First-principles data

We ran PBEsol on Sn$_{2}$GeSTe$_{2}$ in P3m1, no. 156 and found that its elastic constant C33 is 53.51 GPa, its elastic constant C44 is 34.18 GPa, its Poisson's ratio (Hill average) is 0.249, its longitudinal speed of sound in a polycrystal is 3.570 km/s, its transverse speed of sound in a polycrystal is 2.064 km/s and its elastic Debye temperature is 227.6 K.
When Sc$_{8}$AsP$_{3}$Te$_{4}$ in R$\bar{3}$m, no. 166 is calculated with PBEsol, the elastic constant C33 is 140.6 GPa, the elastic constant C44 is 68.25 GPa, the Poisson's ratio (Hill average) is 0.234, the longitudinal speed of sound in a polycrystal is 5.579 km/s, the transverse speed of sound in a polycrystal is 3.289 km/s and the elastic Debye temperature is 391.2 K.
Measurements on Ni3Al (Pm-3m) find a C44 of 125 GPa (quoted from Yoo). When L12 Ni$_{3}$Al is calculated with B3LYP, the elastic constant C33 is 230 GPa, the elastic constant C44 is 119 GPa and the elastic constant C66 is 119 GPa.
We ran r2SCAN+rVV10 on Ti2SSeTe2 in No. 156 and found that its elastic constant C33 is 34.06 GPa, its elastic constant C44 is 9.64 GPa and its Poisson's ratio (Hill average) is 0.246.